Zr2V2Si3 (space group C2/m); N12; average DOS within approximately ±0.2 eV of the Fermi level 0.595 states/eV per atom
CaNb2Ru3 (space group P4/mmm); HSE06; average DOS within approximately ±0.2 eV of the Fermi level 0.179 states/eV per atom
MoReS4 (space group P-6m2), on the lattice of MoReSe4; LDA; average DOS within approximately ±0.2 eV of the Fermi level 0.490 states/eV per atom
Pb3Ag7 (space group C2/m), at a pressure of 2.5 GPa; r2SCAN+SOC; average DOS within approximately ±0.2 eV of the Fermi level 0.298 states/eV per atom
Ga3ZnCa (space group I4mm), (100) surface, 8.3 Å thick; PBEsol; average DOS within approximately ±0.2 eV of the Fermi level 0.467 states/eV per atom
Cu3NiSe2S2 (space group Cmm2); r2SCAN; average DOS within approximately ±0.2 eV of the Fermi level 0.741 states/eV per atom
Mo2TaTi (space group Cmcm), (001) surface, 4.5 Å thick; HSE12; average DOS within approximately ±0.2 eV of the Fermi level 0.963 states/eV per atom
Mn3Sr2As2O2 (space group I-4m2), constrained to the Ba2Mn3As2O2 lattice; PBEsol+U; average DOS within approximately ±0.2 eV of the Fermi level 0.104 states/eV per atom; spin polarisation of the electronic states near the Fermi level 7.01 %; largest local magnetic moment (spin contribution) 4.578 μ_B; vs experiment: unstrained Mn3Sr2As2O2 (I4/mmm): ordered moment 3.5 μB (for Mn, 4 K, neutron powder diffraction)
CoW (space group Pmma); LDA; average DOS within approximately ±0.2 eV of the Fermi level 0.832 states/eV per atom; average Fermi velocity 3.907 10⁵ m/s
W3NiB4 (space group Cm); PBEsol; average DOS within approximately ±0.2 eV of the Fermi level 0.388 states/eV per atom
InTi3 (space group Pm-3m); PBEsol; average DOS within approximately ±0.2 eV of the Fermi level 1.030 states/eV per atom; Drude ħω_p (rms average over x, y and z) 3.212 eV; bulk resistivity × MFP, directional mean 13.40 10⁻¹⁶ Ω m²
TaSe2 (space group R-3m), +3.38% shear strain between [1-100] and [11-20]; rev-vdW-DF2; average DOS within approximately ±0.2 eV of the Fermi level 0.563 states/eV per atom; average Fermi velocity 4.840 10⁵ m/s; strain energy 4.331 meV/atom; stress in shear 1.769 GPa
V2GeSi3 (space group Amm2); r2SCAN; average DOS within approximately ±0.2 eV of the Fermi level 0.397 states/eV per atom; Drude ħω_p (rms average over x, y and z) 4.837 eV; bulk resistivity × MFP, directional mean 11.91 10⁻¹⁶ Ω m²
MgAgAl (space group Cmcm), on the lattice of MgCuAl; r2SCAN; average DOS within approximately ±0.2 eV of the Fermi level 0.264 states/eV per atom; Drude ħω_p (rms average over x, y and z) 6.588 eV; bulk resistivity × MFP, directional mean 11.99 10⁻¹⁶ Ω m²
TiPd2 (space group I4/mmm), +3% uniaxial strain along [100]; HSE12s; average DOS within approximately ±0.2 eV of the Fermi level 0.404 states/eV per atom; average Fermi velocity 4.674 10⁵ m/s
GaZnMn4C2 (space group P-6m2); SCAN; average DOS within approximately ±0.2 eV of the Fermi level 0.358 states/eV per atom; spin polarisation of the electronic states near the Fermi level -29.65 %; largest local magnetic moment (spin contribution) 2.698 μ_B
BiIn4Te3 (space group I4/mmm); LDA; average DOS within approximately ±0.2 eV of the Fermi level 0.374 states/eV per atom
TaZr2Sb (space group P4/mmm); SOGGA; average DOS within approximately ±0.2 eV of the Fermi level 0.561 states/eV per atom; average Fermi velocity 4.211 10⁵ m/s
PbGe7 (space group Pmm2); GFN1-xTB (tight binding); average DOS within approximately ±0.2 eV of the Fermi level 0.052 states/eV per atom
A7 P (space group R-3m), -3% biaxial strain in the (0001) plane; MS-B86bl; average DOS within approximately ±0.2 eV of the Fermi level 0.189 states/eV per atom; average Fermi velocity 7.661 10⁵ m/s
FeMn3Hf2 (space group R-3m); optPBE-vdW; average DOS within approximately ±0.2 eV of the Fermi level 0.960 states/eV per atom; spin polarisation of the electronic states near the Fermi level 1.92 %; largest local magnetic moment (spin contribution) 1.439 μ_B
NiReB2 (space group Amm2); optB88-vdW+SOC; average DOS within approximately ±0.2 eV of the Fermi level 0.320 states/eV per atom
B1 indium arsenide, under biaxial strain of +2% in the (001) plane; HISS; average DOS within approximately ±0.2 eV of the Fermi level 0.477 states/eV per atom; average Fermi velocity 8.703 10⁵ m/s; strain energy 8.769 meV/atom; avg. in-plane stress (+ = tension) 3.122 GPa
CoSrSi6 (space group P4/mmm), constrained to the SrCoAl6 lattice; HSE06 (remark: doubtful: a control may not isolate what it is meant to, or may not be quite as described); average DOS within approximately ±0.2 eV of the Fermi level 0.265 states/eV per atom